crystal & symmetry & system & lab value & theory & remark & result \\
\hline
CaMn$_{2}$(P$_{2}$O$_{7}$)$_{2}$ & P1, triclinic & - & - & r2SCAN+U and HSE06 & signs depend on the cell's orientation & d$_{21}$ -0.8 pC/N; d$_{22}$ -1.2 pC/N; d$_{23}$ -8.3 pC/N; d$_{24}$ -12.8 pC/N; d$_{25}$ 14.3 pC/N; d$_{26}$ 10.2 pC/N \\
Pnma YAlO3(001) on P3221 SiO2(10-10) & - & - & - & r2SCAN+rVV10 & - & shortest nearest-neighbor distance across the interface 1.61 angstrom \\
HfTeSe & C2/m, monoclinic & - & - & LDA & - & volume per atom 25.8 A^3/atom \\
TiSi & P63/mmc & - & - & r2SCAN & - & frequency of the lowest Γ-point optical mode (negative values denote imaginary frequencies) 178.3 cm-1 \\
Bi$_{3}$TeS$_{2}$ & P$\bar{3}$m1, trigonal & - & - & r2SCAN, intrinsic part, bands filled at 300 K & - & intrinsic spin Hall conductivity calculated with r²SCAN 100 ħ/e S/cm; σ$_{SH}$ (r2SCAN, spin ∥ spin current) 146 ħ/e S/cm \\
ScMgGe$_{2}$ & P4/mmm, tetragonal & - & - & r2SCAN & - & mean net atomic charge of Sc from Bader analysis 1.44 e; mean net atomic charge of Mg from Bader analysis 1.53 e; mean net atomic charge of Ge from Bader analysis -1.48 e \\
KCu$_{2}$TaS$_{4}$ & Ama2, orthorhombic & - & - & HSE06 & - & calculated smallest valence-to-conduction band separation at the same k-point 3.07 eV \\
AcInO3 & Pnma & - & - & r2SCAN & - & nearest-neighbour In–O distance 2.17 angstrom; nearest-neighbour Ac–O distance 2.49 angstrom \\
wolframite-type magnesium tungstate & - & under biaxial strain of +1% in the (001) plane & unstrained MgWO4 (P2/c): volume 11.00 Å³/atom (diffraction) & r2SCAN & - & volume per atom 11.1 A^3/atom \\
antimony(III) telluride (Sb$_{2}$Te$_{3}$) & P$\bar{3}$m1, trigonal & electrons & - & HSE06 + spin-orbit coupling & - & Seebeck coefficient at 300 K and a carrier concentration of 1e+18 cm⁻³ -288 uV/K; Seebeck coefficient at 300 K and a carrier concentration of 1e+19 cm⁻³ -153 uV/K; Seebeck coefficient at 300 K and a carrier concentration of 1e+20 cm⁻³ -58 uV/K \\
Zr$_{2}$Tc & Cmcm, orthorhombic & - & - & r2SCAN & - & average interband contribution to Im(ε) in the 800–2500 nm range 35 \\
BiSb$_{5}$ & Cc, monoclinic & - & - & r2SCAN+rVV10 & - & elastic stiffness constant C$_{44}$ 30.0 GPa; elastic stiffness constant C$_{55}$ 30.0 GPa; elastic stiffness constant C$_{66}$ 32.4 GPa; elastic stiffness constant C$_{15}$ -18.9 GPa; elastic stiffness constant C$_{25}$ 18.7 GPa; elastic stiffness constant C$_{35}$ 0.0 GPa \\
TaCr$_{2}$MnO$_{8}$ & Cm, monoclinic & - & - & PBEsol & - & ΔH$_{f}$ -2.11 eV per atom \\
Zn$_{2}$ZrF$_{8}$ & C2/m, monoclinic & temperature: 300 K & - & r2SCAN & - & cubic anharmonic force as a percentage of the harmonic force at classical thermal displacements 21; 4ph percentage of the scattering rate of heat-carrying modes 19; off-diagonal contribution to lattice thermal conductivity in percent 24 \\
Ni5O8 & F-43m & - & - & r2SCAN & doubtful & density of states N(E) averaged over approximately E$_{F}$ ± 0.4 eV 0.406 states/eV per atom; maximum atom-resolved spin moment 1.636 μ_B \\
orthorhombic silicon disulfide & Ibam, orthorhombic & temperature: 600 K & - & r2SCAN+rVV10 & - & κ$_{ph}$ 5.5 W m⁻¹ K⁻¹; lattice thermal conductivity without isotope scattering 5.6 W m⁻¹ K⁻¹; lattice thermal conductivity at a crystallite size of 100 nm 4.7 W m⁻¹ K⁻¹; thermal diffusivity of the lattice 3.5 mm²/s; isochoric heat capacity per unit volume 1.60 MJ/(m³ K); anharmonic phonon linewidth as a percentage of phonon frequency (weighted by heat capacity) 4.6 \\